{"compound": "Ti₂CTe₂", "space_group": "P3̄m1", "method": "r2SCAN+rVV10", "E_above_hull [meV per atom]": 133, "E_coh per atom [eV/atom]": 5.28, "density of states at the Fermi level [per eV per atom]": 0.84, "band-structure Sommerfeld coefficient γ_band [mJ/(mol K²)]": 9.95, "ρ [g/cm³]": 6.38, "DFT+SOC formation energy [eV/atom]": -0.768}
{"compound": "Nb₂VZrN₄", "space_group": "Pmm2", "system": "cell parameters taken from ZrTaNb₂N₄", "method": "PBEsol+DMFT", "electronic specific-heat coefficient γ [mJ/(mol K²)]": 12.808}
{"compound": "TaAlO₄", "space_group": "P2₁/c", "method": "r²SCAN", "isochoric heat capacity CV at T = 50 K [J/(mol K)]": 11.4, "isochoric heat capacity CV at T = 100 K [J/(mol K)]": 34.8, "isochoric heat capacity CV at T = 200 K [J/(mol K)]": 79.2, "isochoric heat capacity CV at T = 298 K [J/(mol K)]": 106.2, "isochoric heat capacity CV at T = 600 K [J/(mol K)]": 135.6, "isochoric heat capacity CV at T = 1000 K [J/(mol K)]": 144.0, "expt.": "TaAlO4 (C2/m): heat capacity = 97.08 J/(mol K) (polycrystal, 273 K, DSC)"}
{"compound": "MoAu₂PtO₆", "space_group": "P2/c", "method": "PET-MAD, harmonic, on a structure that the potential relaxed and DFT didn't", "ω_upper/ω_lower of the lowest phonon gap (MLIP, 1 if none)": 1.02, "zero-point energy from a machine-learned potential [meV per atom]": 64.4, "S_vib (298 K, MLIP) [J/(mol K)]": 238}